Simulation summary

r²SCAN+U gives monoclinic Ti2ScO5 (Cc, no. 9) a shear modulus of 86.1 GPa, a Young's modulus of 224 GPa, a Poisson ratio of 0.30, a density of 4.07 g/cm³, a hydrostatic bulk modulus of 186 GPa and a universal anisotropy index of 0.25. r2SCAN gives perovskite CaCsF3 a shear modulus of 30.7 GPa, a Young's modulus of 77.6 GPa, a Poisson ratio of 0.26, a density of 4.14 g/cm³, a hydrostatic bulk modulus of 55.0 GPa and a universal anisotropy index of 0.34. In experiments on CaCsF3 (Pm-3m), the shear modulus is 30.6 GPa (Voigt average of measured elastic constants) and the bulk modulus is 50.9 GPa (from measured elastic constants). r²SCAN+rVV10 gives monoclinic C3H9Br3P2 (P21/c, no. 14) a shear modulus of 5.5 GPa, a Young's modulus of 14.2 GPa, a Poisson ratio of 0.30, a density of 2.50 g/cm³, a hydrostatic bulk modulus of 11.4 GPa and a universal anisotropy index of 2.5. r2SCAN gives tetragonal AlZn3Ag4Sr2 (P-4m2, no. 115) a shear modulus of 11.7 GPa, a Young's modulus of 33.0 GPa, a Poisson ratio of 0.41, a density of 6.33 g/cm³, a hydrostatic bulk modulus of 59.4 GPa and a universal anisotropy index of 5.5. r2SCAN gives orthorhombic WMgO4 (Pbcn, no. 60) a shear modulus of 68.4 GPa, a Young's modulus of 173 GPa, a Poisson ratio of 0.27, a density of 6.75 g/cm³, a hydrostatic bulk modulus of 124 GPa and a universal anisotropy index of 0.21. Experimentally, WMgO4 (P2/c) has a density of 6.89 g/cm³. Experimentally, WMgO4 (wolframite, P2/c) has a bulk modulus of 160 GPa (powder, high-pressure x-ray diffraction). r2SCAN gives Y3VB7 (Cmcm) a shear modulus of 148 GPa, a Young's modulus of 343 GPa, a Poisson ratio of 0.16, a density of 5.06 g/cm³, a hydrostatic bulk modulus of 166 GPa and a universal anisotropy index of 0.08. r2SCAN predicts that Ba2ZnNbO6 (Fm-3m) has a shear modulus of 56.0 GPa, a Young's modulus of 146 GPa, a Poisson ratio of 0.31, a density of 6.47 g/cm³, a hydrostatic bulk modulus of 126 GPa and a universal anisotropy index of 0.95. r2SCAN predicts that orthorhombic CoYC2 (Amm2, no. 38) has a shear modulus of 103 GPa, a Young's modulus of 258 GPa, a Poisson ratio of 0.26, a density of 5.98 g/cm³, a hydrostatic bulk modulus of 170 GPa and a universal anisotropy index of 0.45. r2SCAN gives Ca3La4 (I4/mmm) a shear modulus of 12.0 GPa, a Young's modulus of 30.1 GPa, a Poisson ratio of 0.25, a density of 3.95 g/cm³, a hydrostatic bulk modulus of 20.3 GPa and a universal anisotropy index of 1.7. r2SCAN predicts that orthorhombic Sn6NiDy2 (Cmmm, no. 65) has a shear modulus of 44.2 GPa, a Young's modulus of 110 GPa, a Poisson ratio of 0.24, a density of 8.42 g/cm³, a hydrostatic bulk modulus of 69.2 GPa and a universal anisotropy index of 0.22. r2SCAN predicts that trigonal PtRh2Sr6 (P-31m, no. 162) has a shear modulus of 11.8 GPa, a Young's modulus of 31.3 GPa, a Poisson ratio of 0.33, a density of 4.73 g/cm³, a hydrostatic bulk modulus of 30.3 GPa and a universal anisotropy index of 0.41. r2SCAN gives ZrVMo (Imma) a shear modulus of 45 GPa and a Young's modulus of 124 GPa.